First-principles data

1. Zn2SnSiAs4 in I-4, at 300 K: r2SCAN phonon thermal conductivity 15 W m-1 K-1, κ_lat without phonon-isotope scattering 15 W m-1 K-1, phonon thermal conductivity κph in grains of size 100 nm 5.9 W m-1 K-1, thermal diffusivity due to phonons 9.1 mm²/s, heat capacity at constant volume (Cv) 1.64 MJ/(m³ K), mode-heat-capacity-weighted average anharmonic linewidth as a percentage of frequency 0.63
2. Zn(NH3)CO3 in Pna21, No. 33: r2SCAN+rVV10 (remark: without LO-TO splitting) highest phonon wavenumber at q = 0 (without LO–TO splitting) 3497 cm⁻¹
3. CuAu-ordered InGaSb2: r2SCAN+rVV10 percent change in lattice parameter a per 1% change in volume 0.34, Δc/c (%) per 1% ΔV/V 0.31
4. Mo2Al2B7C in P1, No. 1, middle one of the dopant pairs: HISS average DOS within approximately ±0.4 eV of the Fermi level 0.174 states/eV per atom
5. 4H-SnS2 in P63mc: r2SCAN + SOC undoped Seebeck coefficient at 900 K in the density-of-states scattering model -880 μV K⁻¹
6. C14H12BBrF4O2 in P-1, No. 2: r2SCAN+rVV10 effective mass mn* for electrons 5° away from [10−1] 9.6 m_0, effective mass mn* for electrons 9° away from [101] 37 m_0
7. RuSbO4 in I41md, No. 109: LAK volume 11.6 Å³/atom
8. Rb2NbBr4Cl2 in I4/mmm, No. 139: r2SCAN+rVV10 density of states effective mass for electrons 2.8 m_0, effective density of states for electrons at T = 300 K 1.2e+20 per cm³, spacing of the two lowest conduction bands in the spin channel of the CBM 0.05 eV, effective mass of a hole (m*h) 18 m_0, effective hole mass for density of states calculations 9.8 m_0, effective density of states for holes at T = 300 K 7.7e+20 per cm³
9. CaMn4O8 in P-1, No. 2: HSE06 (remark: without scattering by spins) a-axis lattice thermal conductivity at 300 K (BTE, HSE06) 12.09 W m-1 K-1, BTE-calculated LTC along the b axis at 300 K using HSE06 4.85 W m-1 K-1, c-axis lattice thermal conductivity at 300 K from the Boltzmann transport equation with HSE06 11.30 W m-1 K-1, average lattice thermal conductivity without isotope scattering at 300 K from the Boltzmann transport equation using HSE06 8.93 W m-1 K-1, BTE-calculated κ_latt in the direction of easiest heat flow at 300 K (DFT-HSE06) 12.44 W m-1 K-1
10. Be2TeSe in I-42d: HSE06+D3 total magnetic moment per atom 0.00 Bohr magnetons per atom
11. Bi2In4S9(001) [P21/m]/ZnSe(110) [F-43m]: r2SCAN+rVV10 W_sep 0.783 J/m², shortest interatomic distance across the interface 2.31 angstrom, interface dipole potential -0.178 eV
12. CuHPO3·2H2O in P21/c, No. 14: r2SCAN+rVV10 effective hole mass for density of states calculations 12 m_0, effective density of states for holes at T = 300 K 1e+21 per cm³, spacing between the uppermost valence band and the next one of like spin 0.00 eV
13. 2-MnP4 in P-1, O on P's site, site 2i at 0.3 0.65 0.42, in the growth that favours it most: r2SCAN with HSE06 band edges (remark: further charges may be stable) defect formation energy of the 0 charge state for EF at the valence band edge 2.77 eV, defect formation energy of the -1 charge state for EF at the valence band edge 3.86 eV, defect formation energy of the -2 charge state for EF at the valence band edge 5.31 eV, defect formation energy of the -3 charge state for EF at the valence band edge 6.37 eV
14. Ni2AgGa in P4/mmm, No. 123: r2SCAN CIELAB lightness 80, CIELAB a* (+ red, − green) 1, CIE b* 9, CIELAB chroma C* 9
15. CoZn in C2221: r2SCAN mass density 8.43 g cm⁻³, energy above the lowest-energy combination of other phases 32 meV/atom, cohesion energy 3.12 eV per atom, total DOS at the Fermi energy 0.49 per eV per atom
16. In0.125Ga0.875P/GaAs0.3125P0.6875 on GaAs0.3125P0.6875(001): HSE06 + SOC conduction band offset Ec(GaAs0.3125P0.6875) − Ec(In0.125Ga0.875P) 0.063 eV, valence band offset Ev(In0.125Ga0.875P) − Ev(GaAs0.3125P0.6875) -0.170 eV, calculated band gap of In0.125Ga0.875P 2.163 eV, calculated band gap of GaAs0.3125P0.6875 2.056 eV
17. Cs3AtCl2 in P-3m1, No. 164: r2SCAN+rVV10 shifted to the HSE06 gap real part of the refractive index at 589 nm with the electric field perpendicular to c 1.70, refractive index for 589 nm light polarised parallel to the c-axis 1.72
18. ScPt(110) [Pm-3m]/AlInAs2(112) [P-4m2] [zincblende (110)]: r2SCAN+rVV10 (remark: this method failed a lab check: work of separation) W_sep 1.87 J/m²
19. HfNb8B12 in Immm, No. 71: r2SCAN (remark: metallic, and in good metals electrons carry most of the heat) B/G ratio 1.27, longitudinal sound velocity vL 8.51 km s⁻¹, sound velocity vT (shear mode) 5.27 km s⁻¹, Debye sound velocity vD 5.82 km s⁻¹, Debye temperature TD 789 K, κ_min 2.2 W m-1 K-1
20. Sr2ScAlO5 in Ima2, No. 46: r2SCAN electron mass parallel to the a-axis 0.48 m_0, me*[010] 0.61 m_0, electron mass parallel to the c-axis 0.64 m_0
21. hexagonal-diamond Ge in P63/mmc, Al on Ge's site: r2SCAN with HSE06 band edges (−1/0) charge transition level above the VBM 0.02 eV, (−1/0) charge transition level below the CBM 0.37 eV; vs experiment: Ge (diamond, Fd-3m): defect level above the valence band 0.01 eV (for Al, acceptor)
22. CdInAsS in Pca21: r2SCANh calculated E_gap 1.32 eV
23. Mg3Y3Rh2Zn in P-62m, No. 189: HSE06 average DOS within approximately ±0.2 eV of the Fermi level 0.504 states/eV per atom
24. LiBiGe2O6 in C2/c, No. 15: r2SCAN shifted to the HSE06 gap optical absorption edge at 1 μm⁻¹ (direct transitions only) 4.26 eV, calculated absorption onset energy minus bandgap 0.17 eV, optical absorption edge at 10 μm⁻¹ (direct transitions only) 4.83 eV, α_dir(589 nm) 0.00 per μm, limiting efficiency of a 0.5-micrometre-thick solar cell based on the direct absorption spectrum 0.0 %
25. Au6Zn8In in R-3, No. 148: r2SCAN calculated E_gap 0.00 eV
26. Ag3ReCl8 in C222, No. 21: HSE06 calculated E_gap 0.00 eV
27. SrAl2O4 in P21, No. 4: r2SCAN Al 3p orbital occupancy per atom 0.7, mean energy of the filled aluminum 3p states measured from the valence band edge -2.76 eV, O 2p orbital occupancy per atom 5.3, mean energy of the filled oxygen 2p states measured from the valence band edge -1.76 eV
28. V2TiReS8 in Pmm2: r2SCAN+D3(BJ) average DOS within approximately ±0.4 eV of the Fermi level 0.198 states/eV per atom, spin polarization near the Fermi level 51.46 %, arithmetic mean of the Voigt and Reuss shear moduli 34.16 GPa, VRH Young's modulus 85.07 GPa, largest local magnetic moment (spin contribution) 0.904 μB, Voigt-Reuss-Hill Poisson ratio ν_VRH 0.245
29. C2H6ClNO4S2 in P21/c, No. 14: r2SCAN+rVV10 C 2p orbital occupancy per atom 3.4, mean energy of the filled carbon 2p states measured from the valence band edge -4.32 eV, H 1s orbital occupancy per atom 0.6, mean energy of the filled hydrogen 1s states measured from the valence band edge -4.84 eV, O 2p orbital occupancy per atom 4.8, mean energy of the filled oxygen 2p states measured from the valence band edge -2.92 eV
30. Ba2Ag6In in P-3m1: HSE06 volume 25.7 Å³/atom
31. KH4F5 in I41/a, No. 88: r2SCAN F_vib(50 K) 140 meV/atom, F_vib(100 K) 137 meV/atom, F_vib(200 K) 123 meV/atom, F_vib(298 K) 103 meV/atom, F_vib(600 K) 10 meV/atom, F_vib(1000 K) -159 meV/atom
32. Heusler Co2MnSn: r2SCAN enthalpy of formation -0.13 eV per atom; vs experiment: formation enthalpy -62.5 kJ/mol (at 298 K, by direct synthesis calorimetry)